r2SCAN+rVV10 predicts that Sr14Sn3P12 in R3 has an effective mass of electrons of 2.20 mₑ.
r²SCAN gives the strontium tin oxide SrSnO₃ in P4/mbm a Sr-site Vzz of 8.75 ×10²¹ V/m², a (Vxx − Vyy)/Vzz at the Sr site of 0.24, a magnitude of e²qQ/h at the Sr site of 64.5 MHz, a highest Sr NQR frequency of 10.7 MHz, a Sn-site Vzz of 1.79 ×10²¹ V/m² and a (Vxx − Vyy)/Vzz at the Sn site of 0.00. In experiments on SrSnO3 (Pnma), the field gradient asymmetry is 0.73 (for Sr, by nuclear magnetic resonance) and the quadrupole coupling is 31.6 MHz (for Sr, for ⁸⁷Sr, by nuclear magnetic resonance).
r²SCAN gives Al in R-3m an a-axis lattice constant of 2.836 angstrom, a length of lattice vector c of 20.69 angstrom, a crystallographic density Dx of 2.799 g/cm^3 and an average nearest-neighbour interatomic distance of 2.817 angstrom. As measured, Al (phase not stated) has a density of 2.7 g/cm³ (4.2 K, 99.7% purity).
r²SCAN predicts that Bi1 C2 Pb1 Sc4 in P-6m2 has an ε1 at 633 nm of 0.88 and an ε″(633 nm) of 18.
r²SCAN predicts that intermetallic Sc₃MgRu₂ in P4/mmm has a C_abs/V of a small sphere in water (400–700 nm) of 17 μm²/μm³ and a C_abs/V of a small sphere in water (700–1350 nm) of 7.3 μm²/μm³.
r2SCAN+rVV10 gives Ca3Tl3SeS2Cl3 in Cm (+2% uniaxial strain along [100]) an a-axis lattice constant of 7.201 angstrom, a lattice parameter b of 12.17 angstrom, a length of lattice vector c of 8.114 angstrom, a crystallographic density Dx of 4.808 g/cm^3, an average nearest-neighbour interatomic distance of 2.847 angstrom and a shortest Se nearest-neighbour distance of 2.911 angstrom.
r2SCAN with HSE06 band edges gives carbon at the nitrogen position (CN) in strontium tungsten nitride Sr₃WN₄ in Pmn2₁ (4b site (0.2, 0.69, 0.55)) (remark: further charges may be stable) a (3+/1+) CTL above the VBM of 0.60 eV, a (3+/1+) CTL below the CBM of 2.53 eV, a (1+/0) CTL above the VBM of 0.71 eV, a (1+/0) CTL below the CBM of 2.42 eV, a (0/1-) CTL above the VBM of 1.58 eV and a (0/1-) CTL below the CBM of 1.54 eV.
r²SCAN gives ordered Mo₀.₃₇₅W₀.₆₂₅ in C2 (same cell size and shape as Nb₃W₅) a λep of 0.326 and an electron mean free path λ (300 K) of 14.10 nm.
r2SCAN+rVV10 gives the β′-NbRu(101)/tetragonal NbAs(001) interface a minimum interfacial distance of 2.45 angstrom.
r²SCAN gives Pt1 Sb1 Se1 in Pmn2₁ an a-axis lattice constant of 4.076 angstrom, a lattice parameter b of 5.247 angstrom, a length of lattice vector c of 6.347 angstrom, a crystallographic density Dx of 9.684 g/cm^3 and an average nearest-neighbour interatomic distance of 2.617 angstrom.
r2SCAN with HSE06's shift predicts that amorphous Sn40Zn39In21 oxide (remark: a learned potential made the glass) has an index of refraction (n) for 633 nm light of 2.091.
r²SCAN gives intermetallic V₄WIr₅ in P4/mmm a bulk modulus (K) of 275 GPa.
optPBE-vdW predicts that the europium rhodium silicide EuRhSi in P4/nmm has a ΔHf of -0.8 eV atom⁻¹.
r²SCAN predicts that Gd2W4O15 in P-1 has a cell volume per atom of 15 Å^3/atom.
r2SCAN+rVV10 predicts that the cubic NiAl(110)/orthorhombic Si₂N₂O(110) interface (remark: this method failed a lab check: work of separation) has an interfacial work of separation of 1.71 J/m^2.
r²SCAN gives PtSi in I4/mcm an ε1 at 633 nm of 9.3 and an ε″(633 nm) of 3.4.